At the r2SCAN+rVV10 level, SrLa5As6 (space group C2/m) shows an interband imaginary permittivity ε″ at 0.5 eV of 9.8, an interband imaginary permittivity ε″ at 0.75 eV of 6.4, an interband imaginary permittivity ε″ at 1 eV of 7.6, an interband imaginary permittivity ε″ at 1.25 eV of 7.8, an interband imaginary permittivity ε″ at 1.5 eV of 7.4 and an interband imaginary permittivity ε″ at 2 eV of 6.4.

According to DFT (r2SCAN), CGa2V6 (space group No. 139) has an atomic volume of 13 Å^3/atom.

At the hybrid DFT (HSE06) level, hexagonal O3Pr2 (remark: 4f levels left out) shows a calculated minimum direct energy gap of 5.54 eV.

Experiment gives Cu2InSc (Fm-3m) a volume of 16.09 Å³/atom (diffraction). At the PET-OMat-S (machine-learned potential) level, Heusler Cu2InSc shows an atomic volume of 16 Å^3/atom.

According to r2SCAN+rVV10, a film of Co2AlSi2(0001) on CdO(100) (remark: this method failed a lab check: work of separation) has a work of separation per unit area of 1.89 J m⁻².

According to r2SCAN+rVV10, a film of WC(10-10) on NaO(10-10) has a shortest interfacial contact distance of 1.39 Å and an interfacial dipole of 2.49 eV.

At the Boltzmann equation in PET-MAD, on a structure that the potential relaxed and DFT didn't level, Cu3NbSe3Te (space group No. 160) (temperature: 300) shows an isotropic average of the lattice thermal conductivity κl at 300 K from MLP-based BTE calculations of 5.31 W/(m K), a lattice thermal conductivity along the most conductive direction at 300 K from the Boltzmann transport equation with a machine-learned potential of 5.32 W/(m K), a κL along the lowest-κ direction at 300 K (MLIP, BTE) of 5.30 W/(m K), a lattice thermal conductivity anisotropy ratio κ_max/κ_min at 300 K (BTE, machine-learned potential) of 1.00, a Tr(κL)/3 of the isotope-pure crystal at 300 K from the phonon Boltzmann equation with an ML interatomic potential of 5.39 W/(m K) and an average fractional linewidth Γ/ω at T = 300 K from the phonon BTE with an ML potential of 1.44 %.

At the DFT (r2SCAN) level, the (010) surface of Ca4MgRh (space group C2/c) (ending in 2 Ca over Mg) shows an outward displacement of the outermost Ca atoms relative to the slab centre of 0.01 Å.

At the vdW-DF2 level, iron at the cobalt position (FeCo) in CoRu3Si4Y2 (space group No. 115) (1 in 4) shows a density of electronic states g(E) within roughly 0.4 eV on either side of the Fermi level of 0.507 states/eV per atom.

At the r2SCAN+rVV10 level, Bi2La2PSc2 (space group No. 139) shows a G of 34.8 GPa, a tensile modulus of 88.4 GPa, a Poisson's ratio of 0.27, a crystallographic density Dx of 6.81 g/cm³, a B of 64.3 GPa and an AU of 1.8.

At the r2SCAN + spin-orbit coupling level, AgIn5S4Se4 (space group No. 111) (remark: The undoped crystal's own electrons and holes change the coefficient by 10 μV/K or more up to 10¹⁸ per cm³ at 600 K and up to 10¹⁹ at 900 K, and the second set's often at heavier doping and lower temperature too. Those values, of which some even have their sign reversed, hang on the gap, and on giving electrons and holes the same relaxation time. r2SCAN usually makes a gap too narrow. HSE06 gives these bands a gap of 1.21 eV) shows a Sa (undoped, 600 K) of -289 μV/K, a Sa (undoped, 900 K) of -176 μV/K, an intrinsic Seebeck coefficient along the c axis at 600 K of -575 μV/K and an intrinsic Seebeck coefficient along the c axis at 900 K of -400 μV/K.

At the DFT (r2SCAN) level, Al7Ba4Ge16 (space group No. 218) shows a magnetic moment per atom of 0.0 Bohr magnetons per atom.

At the r2SCAN+rVV10 with HSE06 band edges level, the hydrogen interstitial (H(i)) in CuGaSeTe (space group No. 9) (in the growth that favours it most) (remark: further charges may be stable) shows a formation energy at the VBM for charge state +1 of 1.37 eV and a formation energy at the VBM for charge state -1 of 2.69 eV.

According to DFT (r2SCAN), Sr2ScBiSn2O9 (space group Cmmm) has an atomic volume of 13 Å^3/atom.

According to r2SCAN+rVV10 with the gap of HSE06, with independent particles, Sb3AsO6 (space group P-1) has a film extinction coefficient at 193 nm of 1.28 and a Re(ñ) of the film at 193 nm of 2.24.

According to DFT (r2SCAN), Au6TbZn6 (space group No. 71) (remark: 4f moments left out) has a magnetic moment per atom of 0.0 Bohr magnetons per atom.

According to DFT (r2SCAN), Ca2Pd (space group No. 189) has an optical reflectivity R at 450 nm of 45 %, an optical reflectivity R at 550 nm of 59 %, an optical reflectivity R at 633 nm of 64 % and an optical reflectivity R at 650 nm of 64 %.

According to DFT (r2SCAN), Be2CaN2 (space group No. 140) has a bulk modulus K of 121 GPa.

At the PBEsol+SOC level, CoMnSi2Tb (space group No. 119) shows a density of electronic states g(E) within roughly 0.4 eV on either side of the Fermi level of 1.717 states/eV per atom, a max. atomic spin moment ms of 5.757 μB and a maximum absolute local orbital moment of 1.496 μB.

At the DFT (r2SCAN) level, CaRh3Ta2 (space group No. 123) shows a ΔHf of -0.5 eV atom⁻¹.

According to r2SCAN+rVV10, Cl8HgI2 (space group No. 15) has a Vzz at the I nucleus of -180 ×10²¹ V/m², an I quadrupolar asymmetry parameter ηQ of 0.01, an absolute value of the nuclear quadrupole coupling constant of iodine of 2995 MHz and a maximum iodine nuclear quadrupole resonance (NQR) frequency of 899 MHz.

At the CCSD(T) embedded in RPA+ level, Cu(i) diffusion in HfO4Si (zircon-type, q=+1) (remark: this method missed its lab check) shows an E_mig for diffusion along [0 0 1] of 0.06 eV.

According to DFT (r2SCAN), HfZn (space group R-3m) has a crystallographic density Dx of 11.50 g/cm³, a formation energy ΔEcp relative to the most competing phases of 11 meV atom⁻¹, a cohesive energy of 4.15 eV atom⁻¹ and a DOS at EF of 0.58 per eV per atom.

According to r2SCAN+rVV10, the (01-18) face of BrNRaSr (space group No. 166) has a surface ionisation energy of 2.7 eV.